Calculated properties

OFR2 predicts that a sheet of CaS2O6 in R3 (2 layers) has a calculated min. direct gap of 5.917 eV. HSE12 gives Pb2ScBiO6 in R-3 (+1.5% uniaxial strain along [0001]) a calculated min. direct gap of 3.154 eV. DFT-LDA gives C18H12N2S2 in C2 a calculated min. direct gap of 2.945 eV. hybrid DFT (HSE06) predicts that Au2Cr2O7 (gold chromium oxide) in C2/m (at the lattice parameters of Ag2Cr2O7) has a calculated min. direct gap of 0.771 eV. DFT-LDA gives tetrafluorosilane in C2/c (at the lattice parameters of GeF4) a calculated min. direct gap of 7.732 eV. GW (G₀W₀@HSE06) gives GaAlNP in Cc a calculated min. direct gap of 2.690 eV. r²SCANh predicts that CrF6 in R-3 (+1.5% biaxial strain in the (11-20) plane) has a calculated min. direct gap of 2.777 eV. hybrid DFT (HSE06) gives BeCaO2 (beryllium calcium oxide) in I-42d (+1.5% biaxial (001) strain at constant perpendicular cell length) a calculated min. direct gap of 6.404 eV, an optical transition energy (median) of 11.69 eV, a strain energy E_s of 5.163 meV/atom and an average of the two in-plane principal stresses (tension taken as positive) of 5.723 GPa. hybrid DFT (HSE06) gives CuAg5As2S8 in C2 (1 GPa) a calculated min. direct gap of 1.649 eV. hybrid DFT (HSE06) predicts that rhombohedral calcium uranate has a calculated min. direct gap of 4.190 eV. DFT (r2SCAN) predicts that BaPbGa4O8 (barium lead gallium oxide) in Pm has a calculated min. direct gap of 3.910 eV. hybrid DFT (HSE06) predicts that Zn5SSe4 in R3m (under biaxial strain of +1.2% in the (11-20) plane) has a calculated min. direct gap of 2.385 eV. When ZnS0.2Se0.8 (P63mc) is measured, the band gap is 2.84 eV (nanostructure, UV-vis absorption edge). r²SCAN0 gives BaAgSbSe3 in P21/m a calculated min. direct gap of 2.162 eV. hybrid DFT (HSE06) predicts that In3Ga2AlP6 (indium gallium aluminum phosphide) in P-4m2 (at the lattice parameters of In3Ga2AlAs6) has a calculated min. direct gap of 1.329 eV. HSE06+D3 gives H2HgF4 in C2/m (6 GPa) (remark: doubtful: two programs disagree under rVV10) a calculated min. direct gap of 4.574 eV. PBEsol+D3 gives Sn2Ge2S3Se5 in Pm a calculated min. direct gap of 0.489 eV.